Experiment gives LaNbO4 (C2/c) at ambient pressure a volume of 13.95 Å³/atom (diffraction). We ran PET-OMAD-S (machine-learned potential) on fergusonite lanthanum niobate [C2/c] (at 4 GPa) and found that its cell volume per atom is 13.5 Å³/atom.